PdIr3Mg2Si4 (P-4m2, tetragonal); r²SCAN; calculated band gap with spin-orbit coupling: 0.00 eV
2H-WSe2 (P63/mmc), at 1.5 GPa; r²SCAN+rVV10; calculated band gap: 1.01 eV [measured: WSe2 (2H, P63/mmc) at ambient pressure: band gap = 1.3 eV (time-resolved ARPES)]
In4Zn3MgLa2 (P-4m2, tetragonal); r²SCAN; permittivity at 633 nm (ε1): -1.8; permittivity at 633 nm (ε2): 22
Sb2S3 (C2/m, monoclinic), (100)-oriented surface, S termination above Sb and 2 S; r²SCAN+rVV10; outer atoms move out from slab middle (S): -0.23 Å
K2Na4Be2O5 (P42/mnm); r²SCAN; rms displacement along one axis at 298 K (K): 0.124 Å; rms displacement along one axis at 298 K (Na): 0.110 Å; rms displacement along one axis at 298 K (Be): 0.089 Å; rms displacement along one axis at 298 K (O): 0.103 Å
langbeinite-type Mn2Be3K2F12; r²SCAN+U; energy above hull: 5 meV/atom; density: 2.84 g/cm³
cubic perovskite MgCsF3, started as P4/mbm; PBEsol; energy relative to the Pm-3m structure: 0.00 meV/atom
YSr5S6 (C2/m, monoclinic); r²SCAN+rVV10 (remark: metallic, and in good metals electrons carry most of the heat); bulk over shear modulus: 1.51; longitudinal sound speed: 5.45 km/s; transverse sound speed: 3.23 km/s; mean sound speed: 3.58 km/s; Debye temperature: 361 K; minimum lattice thermal conductivity: 0.76 W/(m K)
InAg5 (C2/m, monoclinic); r²SCAN; interband ε2 (3 eV): 5.6; interband ε2 (5 eV): 3.2
cubic VH2 (111)/trigonal Mg3Nb6O11 (0001) interface; r²SCAN+rVV10 with HSE06 band edges (remark: this method failed a lab check: a barrier's change between two metals on one substrate); electron barrier: 0.77 eV; hole barrier: 0.41 eV
BiZr4As2P (P-6m2, hexagonal); r²SCAN; field gradient Vzz (Bi): -10.8 ×10²¹ V/m²; field gradient's asymmetry (Bi): 0.00; quadrupole coupling size (Bi): 110 MHz; highest NQR line (Bi): 18.4 MHz; field gradient Vzz (As): 1.92 ×10²¹ V/m²; field gradient's asymmetry (As): 0.00
monoclinic Ga2O3, V_Ga–N_O pair; PBE0 (remark: N_O–v_Ga can rearrange into a lower defect); transition level above valence band (+4/+3): 2.11 eV